First-principles data

Ca2MgCdZr2Ti2O12 (P42) by DFT-r2SCAN -> bulk modulus K 186 GPa
La3Te4 (I-43d, No. 220) by Eliashberg theory (on r²SCAN's linear response, with PBEsol's spin-orbit correction) -> Sommerfeld coefficient γ (r2SCAN, SOC-corrected where applicable) 32.99 mJ/(mol K²), anisotropic Migdal–Eliashberg critical temperature Tc (r²SCAN, SOC-corrected where applicable) 5.1 K, λ 0.92, Tc (iso. Eliashberg, r2SCAN, incl. any SOC correction) 4.9 K, r2SCAN pairing gap variation over the Fermi surface, with spin-orbit correction if any 20 %, London magnetic penetration depth of the defect-free crystal (r2SCAN plus any SOC correction) 138 nm
HfTaIr (Pmmn) by DFT-r2SCAN -> unscreened plasma energy of the conduction electrons 4.36 eV, lowest of the three principal unscreened plasma energies 2.86 eV, lowest bulk plasmon energy 15.11 eV, plasmonic quality factor −ε1/ε2 at 633 nm 0.08, opaque-surface solar absorptance α_sol 39 %, daylight transmission at 10 nm thickness 24 %
orthorhombic holmium manganite, at 600 K by r²SCAN+U -> median mean free path Λ of thermal energy carriers 12 nm, median vg of heat-carrying phonons 2.7 km s⁻¹, thermal-conductivity-weighted median phonon lifetime 3.9 ps
TiSe2 (R-3m) by r²SCAN+rVV10 -> mean atomic volume 24.2 Å³ per atom [experiment: TiSe2 (P-3m1): volume = 21.60 Å³/atom (diffraction)]
Ga2Ta3 (P4/mbm, No. 127), holes by r²SCAN + SOC (remark: The undoped crystal's own electrons and holes change the coefficient by 10 μV/K or more up to 10²¹ per cm³ at 300 K, up to 10²¹ at 600 K and up to 10²¹ at 900 K, and the second set's often at heavier doping and lower temperature too. Those values hang on the overlap, and on giving electrons and holes the same relaxation time. HSE06 gives these bands no gap) -> Seebeck coefficient S at T = 300 K and doping concentration 1e+18 cm⁻³ 8 uV/K, Seebeck coefficient S at T = 300 K and doping concentration 1e+19 cm⁻³ 8 uV/K, Seebeck coefficient S at T = 300 K and doping concentration 1e+20 cm⁻³ 8 uV/K, Seebeck coefficient S at T = 300 K and doping concentration 1e+21 cm⁻³ 7 uV/K
Ba5(AsO4)3S (P21/m) by DFT-r2SCAN -> net spin moment 0.05 μB/atom
infinite-layer CuO2Sr (P4/mmm, No. 123), at 600 K by DFT-r2SCAN -> median mean free path Λ of thermal energy carriers 5.9 nm, median vg of heat-carrying phonons 3.0 km s⁻¹, thermal-conductivity-weighted median phonon lifetime 2.2 ps
O12P3Sn4 (R3c, No. 161) by DFT-r2SCAN -> calculated band gap Eg of the nonmetallic spin channel 4.41 eV
Ba3Nb2O9Y (P-3m1, No. 164) by DFT-r2SCAN -> formation energy -3.29 eV per atom
InSn2Te3 (P-3m1) by DFT-r2SCAN -> net spin moment 0.00 μB/atom
ScSbO4 (Cmmm), at 300 K by DFT-r2SCAN -> cubic-to-harmonic force ratio in percent at classical thermal displacements 13, % of heat-carrying phonon scattering from 4ph processes 4, percentage of κ_lat carried by phonon coherences 1
melt-quenched amorphous Al12Mo51Y20Zr17 by DFT-r2SCAN (remark: a learned potential made the glass) -> ρ 7.04 g/cm^3
Cu3Si (Pmmn) by DFT-r2SCAN (remark: metallic, and in good metals electrons carry most of the heat) -> electronic thermal conductivity from the Wiedemann–Franz law at 300 K 120 W m⁻¹ K⁻¹, bulk modulus divided by modulus of rigidity 2.47, longitudinal sound velocity vL 5.68 km s⁻¹, shear wave velocity 2.91 km s⁻¹, average speed of sound 3.26 km s⁻¹, Debye temperature θD 429 K, minimal lattice thermal conductivity (k_min) 1.2 W m⁻¹ K⁻¹
B1 cadmium oxide, -1.2% biaxial strain in the (001) plane by SCAN -> mean atomic volume 12.8 Å³ per atom [experiment: unstrained CdO (Fm-3m): volume = 12.95 Å³/atom (diffraction)]
glassy SiO2-Ta2O5-MgO-TiO2 (19.8 mol% Ta2O5, 15.6 mol% MgO and 6 mol% TiO2, balance SiO2) by a learned potential -> ρ 4.122 g/cm^3, total atomic number density 67.508 atoms/nm³, mean cation coordination number 4.585
ClMgS2Sb (C2/m, No. 12) by r²SCAN+rVV10 -> bulk modulus K 40 GPa
InNTi2 MAX phase, interstitial N diffusion, path: the easiest by r²SCAN on a learned potential's paths -> migration energy 1.13 eV
GaV2Zn (P4/mmm, No. 123) by DFT-r2SCAN -> R(450 nm) 57 %, R(550 nm) 52 %, R(633 nm) 52 %, R(650 nm) 52 %
AuSnY2 (Amm2, No. 38) by DFT-r2SCAN -> plasma frequency ωp 2.82 eV, Fermi-surface rms average of vF 4.75 ×10⁵ m/s, figure of merit ρ0λ 30.7 ×10⁻¹⁶ Ω m², lowest plasma frequency ωp 1.92 eV, largest principal value of ωp 3.97 eV, resistivity scaling figure of merit ρλ for the best axis 16.8 ×10⁻¹⁶ Ω m²
BaTe5U2 (I4/mcm, No. 140) by r²SCAN+rVV10 -> energy separation to the next valence band of the same spin 0.10 eV
NiRh3 (P4/mmm) by DFT-r2SCAN -> formation energy 0.03 eV per atom
PdCoO2(01-12) (R-3m)/Mo(110) (Im-3m) stack by r²SCAN+rVV10 -> work of separation per unit area 3.69 J/m2, minimum atom–atom distance between film and substrate 1.99 Å, ΔΦ (PdCoO2 relative to Mo) 0.33 eV
Hf2Mo3N6Zr (P-62m, No. 189), (10-10) slab, 8.8 Å film by DFT-HSE06 (remark: doubtful: it includes the strain energy of another functional's geometry) -> E_surf 2.36 J/m2
La3Cu3Sb4 (I-43d), at 600 K by DFT-r2SCAN -> median vg of heat-carrying phonons 2.2 km s⁻¹
MnAlAsO6 (P312), temperature: 300 by r²SCAN+U -> four-phonon contribution to the total scattering rate of heat-carrying phonons at 300 K (BTE, r2SCAN+U) 2.2 %, r2SCAN+U BTE phonon MFP at 50% thermal conductivity accumulation at 300 K 54.6 nm
Cu3OPSe3 (Cm, No. 8), substitutional Mg on the Cu site (MgCu), site 4b at 0.17 0.28 0.59 by r²SCAN with HSE06 band edges -> transition level (+1/-1) above Ev 0.83 eV, transition level (+1/-1) below Ec 0.44 eV
NiPd2Ti6W3 (Immm, No. 71) by EAM (force field) -> transverse elastic wave velocity in the polycrystal 2.379 km s⁻¹, Debye temperature from elastic constants 312.7 K
C2NO2Sc6 (C2/m, No. 12) by DFT-r2SCAN -> N 2p orbital occupancy per atom 4.2, nitrogen 2p band centre (filled states only, Fermi level at zero) -4.02 eV
Sr2GdCu2RuO8 (P4/mmm) by r²SCAN+U -> Gd 5d orbital occupancy per atom 1.2, gadolinium 5d band centre (filled states only, valence band top at zero) -3.34 eV, Gd 4f orbital occupancy per atom 7.1, gadolinium 4f band centre (filled states only, valence band top at zero) -2.95 eV, Cu 3d orbital occupancy per atom 9.2, copper 3d band centre (filled states only, valence band top at zero) -3.72 eV
GaMnSi (I4/mmm, No. 139), (101) slab, 8.7 Å film by r²SCAN+rVV10 (remark: doubtful) -> density of states N(E) averaged over approximately EF ± 0.2 eV 0.356 states/eV per atom, spin polarization near the Fermi level 28.76 %, highest spin moment of any atom 3.875 Bohr magnetons
CaO9V4 (P4/n, No. 85) by PBEsol+U -> ε∞ 4.24, ionic dielectric constant ε_ion 4.02, refractive index n 2.06, birefringence magnitude 0.031, reflectance R (hν < Eg) 0.120, electronic contribution to the polarizability 21.3 Å³ per formula unit